DFT results

[r2SCAN meta-GGA] Sc₄MgCo (space group F4̄3m): V/N = 21.3 Å³ per atom
[r2SCAN meta-GGA] MnCo₂Si₂ (space group C2/m): V/N = 12.1 Å³ per atom
[r2SCAN+U] FrUI₆ (space group C2): V/N = 55.3 Å³ per atom
[HSE06 hybrid DFT] ordered Ge₀.₇Si₀.₃ (space group R3m): V/N = 22.0 Å³ per atom
[r2SCAN meta-GGA] rhodium monophosphide (space group Pnma): V/N = 13.9 Å³ per atom
[PET-MAD-S 1.6 (machine-learned potential)] In₃AlN₂As₂ (space group P3m1): V/N = 19.9 Å³ per atom
[r2SCAN meta-GGA] MnPdO₄ (space group Fdd2): V/N = 9.8 Å³ per atom
[HSE06 hybrid DFT] Ta3N5 (space group Cmcm): V/N = 12.7 Å³ per atom [expt.: volume = 12.73 Å³/atom (diffraction)]
[HSE06 hybrid DFT] Mo4SiCN2 (space group Pmm2): V/N = 11.1 Å³ per atom
[PET-OMat-S (machine-learned potential)] Pd3AgCu2 (space group P-3m1): V/N = 14.6 Å³ per atom
[r2SCAN meta-GGA] TlSc₄Te₇ (space group P3̄m1): V/N = 31.4 Å³ per atom
[GFN1-xTB (tight binding)] InB3N4 (space group P-4m2): V/N = 8.4 Å³ per atom